Calculated properties

rhombohedral chromium tribromide by r2SCAN+U+rVV10 → a-axis lattice constant 6.340 angstrom, unit cell dimension c 18.343 angstrom; vs observed: a = 6.308, c = 18.35 Å (hexagonal axes)
ordered PbS$_{0.8}$Te$_{0.2}$ (R$\bar{3}$m, #166), (11$\bar{2}$0) in-plane biaxial strain of -1% by DFT-HSE06 → a-axis lattice constant 4.271 angstrom, unit cell dimension c 52.09 angstrom, crystal density 7.754 g/cc, mean nearest-neighbour distance 2.982 angstrom, shortest Te–X distance (X in the first shell) 3.184 angstrom, first-shell Te bond distance (max.) 3.195 angstrom
intermetallic Ti$_{6}$Pt$_{7}$Al$_{16}$ (Fm$\bar{3}$m, #225), $\mathrm{In_{Al}}$ (13-fold site), 1 out of 16 by DFT-r2SCAN → a-axis lattice constant 12.23 angstrom, average distance from the impurity site to the 13 nearest atoms 2.940 angstrom, ΔV$_{atom}$/V$_{atom}$ 1.716 %
intermetallic TaIr (Pmma, #51), $\mathrm{Sb_{Ta}}$ (site 1 of 2), 1 out of 12 by DFT-r2SCAN → a-axis lattice constant 13.79 angstrom, cell parameter along the b axis 2.864 angstrom, unit cell dimension c 4.848 angstrom, average distance from the impurity site to the 12 nearest atoms 2.848 angstrom, ΔV$_{atom}$/V$_{atom}$ 0.580 %
cesium aluminum telluride (CsAlTe$_{2}$) (Immm, #71), at p = 2 GPa by DFT-HSE06 → a-axis lattice constant 6.357 angstrom, cell parameter along the b axis 7.791 angstrom, unit cell dimension c 12.04 angstrom, crystal density 4.624 g/cc, mean nearest-neighbour distance 2.865 angstrom, shortest Cs–X distance (X in the first shell) 3.675 angstrom
C$_{25}$H$_{23}$NO (C2, #5) by rVV10 → a-axis lattice constant 17.80 angstrom, cell parameter along the b axis 6.953 angstrom, unit cell dimension c 17.23 angstrom, crystal density 1.285 g/cc, mean nearest-neighbour distance 1.147 angstrom, conventional-cell β 121.0 deg; vs observed: a = 18.188, b = 7.049, c = 17.257 Å (single crystal, single-crystal X-ray diffraction with a low-temperature system, on the paper's own axes)
H1 O1 Se1 Y1 (P2$_{1}$/m, #11), (001) in-plane biaxial strain of -1.5% by DFT-HSE06 → a-axis lattice constant 5.613 angstrom, cell parameter along the b axis 3.939 angstrom, unit cell dimension c 6.501 angstrom, crystal density 4.660 g/cc, mean nearest-neighbour distance 1.763 angstrom, shortest Se–X distance (X in the first shell) 2.775 angstrom
intermetallic SrZnGa$_{2}$ (Cmcm, #63) by DFT-r2SCAN → a-axis lattice constant 4.718 angstrom, cell parameter along the b axis 10.68 angstrom, unit cell dimension c 6.737 angstrom, crystal density 5.722 g/cc, mean nearest-neighbour distance 2.773 angstrom, smallest interatomic separation 2.582 angstrom
Mn$_{3}$Si$_{2}$Te$_{6}$ (manganese silicon telluride) (P$\bar{3}$1c, #163) by DFT-r2SCAN (remark: not the ground state) → a-axis lattice constant 7.076 angstrom, unit cell dimension c 14.46 angstrom; vs observed: a = 7.035, c = 14.243 Å (trigonal, 300 K, synchrotron powder XRD)
Na$_{2}$SiO$_{3}$ (sodium metasilicate) (Cmc2$_{1}$, #36) by HSE06+D3 → a-axis lattice constant 10.398 angstrom, cell parameter along the b axis 6.001 angstrom, unit cell dimension c 4.739 angstrom; vs observed: a = 10.43, b = 6.02, c = 4.81 Å (diffraction, on the paper's own axes)
cesium actinium sulfide (CsAcS$_{2}$) (P6$_{3}$/mmc, #194) by DFT-r2SCAN → a-axis lattice constant 4.473 angstrom, unit cell dimension c 16.25 angstrom, crystal density 5.002 g/cc, mean nearest-neighbour distance 3.164 angstrom
barium strontium tin nitride (BaSr$_{2}$SnN) (P2/m, #10), $\mathrm{Rb_{Ba}}$, 1 out of 6 by DFT-PBEsol → a-axis lattice constant 5.231 angstrom, cell parameter along the b axis 5.230 angstrom, unit cell dimension c 5.322 angstrom, average distance from the impurity site to the 2 nearest atoms 2.867 angstrom, ΔV$_{atom}$/V$_{atom}$ 0.351 %
infinite-layer LaNiO$_{2}$, $\mathrm{Mg_{Ni}}$, 1 out of 8 by DFT-r2SCAN → a-axis lattice constant 3.962 angstrom, unit cell dimension c 3.366 angstrom, average distance from the impurity site to the 4 nearest atoms 1.971 angstrom, ΔV$_{atom}$/V$_{atom}$ 0.580 %
intermetallic Rh$_{2}$TiSn (I4/mmm, #139) by HSEsol → a-axis lattice constant 4.071 angstrom, unit cell dimension c 7.224 angstrom
Mg4 S1 Se4 Zn1 (P1, #1), uniaxial strain ∥ [001]: -2% by DFT-HSE06 → a-axis lattice constant 5.875 angstrom, cell parameter along the b axis 7.179 angstrom, unit cell dimension c 7.008 angstrom, crystal density 3.435 g/cc, mean nearest-neighbour distance 2.464 angstrom, shortest S–X distance (X in the first shell) 2.372 angstrom
Heusler Co2FeGe (Fm-3m) by revPBE → a-axis lattice constant 5.778 angstrom; vs observed: a = 5.743 Å (powder X-ray diffraction)
cesium lithium antimonide (Cs$_{2}$LiSb) (Cmcm, #63) by DFT-r2SCAN → a-axis lattice constant 11.73 angstrom, cell parameter along the b axis 8.860 angstrom, unit cell dimension c 6.769 angstrom
α-Ta2C (P-3m1), Ge substituting for Ta, 1 in 18 by DFT-r2SCAN → a-axis lattice constant 3.098 angstrom, unit cell dimension c 4.975 angstrom, average distance from the impurity site to the 3 nearest atoms 2.581 angstrom, ΔV$_{atom}$/V$_{atom}$ -0.120 %
SnSb2Te4 (R-3m), Ru substituting for Sn, 1 in 4 by r2SCAN+rVV10 → a-axis lattice constant 4.324 angstrom, unit cell dimension c 41.26 angstrom, average distance from the impurity site to the 6 nearest atoms 2.725 angstrom, ΔV$_{atom}$/V$_{atom}$ -2.360 %
MgScZr2C (P4/mmm) by DFT-r2SCAN → a-axis lattice constant 4.607 angstrom, unit cell dimension c 4.573 angstrom, crystal density 4.512 g/cc, mean nearest-neighbour distance 2.485 angstrom
hafnium lead carbide MAX phase, (0001) in-plane biaxial strain of -0.75% by DFT-r2SCAN → a-axis lattice constant 3.345 angstrom, unit cell dimension c 14.66 angstrom, crystal density 13.47 g/cc, mean nearest-neighbour distance 2.488 angstrom, shortest C–X distance (X in the first shell) 2.274 angstrom, first-shell C bond distance (max.) 2.274 angstrom; vs observed: unstrained Hf2PbC (P63/mmc): a = 3.358 Å (powder)
CrN2 (P-6m2) by DFT-r2SCAN → a-axis lattice constant 2.707 angstrom, unit cell dimension c 3.678 angstrom, crystal density 5.693 g/cc, mean nearest-neighbour distance 1.548 angstrom
C4 Co1 Hg1 N4 Se4 (I$\bar{4}$, #82), (001) in-plane biaxial strain of +0.8% by DFT-HSE06 → a-axis lattice constant 11.43 angstrom, unit cell dimension c 5.315 angstrom, crystal density 3.252 g/cc, mean nearest-neighbour distance 1.508 angstrom, shortest C–X distance (X in the first shell) 1.158 angstrom, first-shell C bond distance (max.) 1.158 angstrom; vs observed: unstrained C4 Co1 Hg1 N4 Se4 (I-4): a = 11.281, c = 4.621 Å (213 K, diffraction)
fergusonite lutetium niobate, uniaxial strain ∥ [100]: +0.8% by DFT-r2SCAN → a-axis lattice constant 7.070 angstrom, cell parameter along the b axis 10.82 angstrom, unit cell dimension c 5.068 angstrom, crystal density 7.731 g/cc, mean nearest-neighbour distance 1.945 angstrom, shortest Lu–X distance (X in the first shell) 2.278 angstrom; vs observed: LuNbO4 (C2/c): a = 6.981, b = 10.827, c = 5.041 Å (single crystal, single-crystal X-ray diffraction, on the paper's own axes)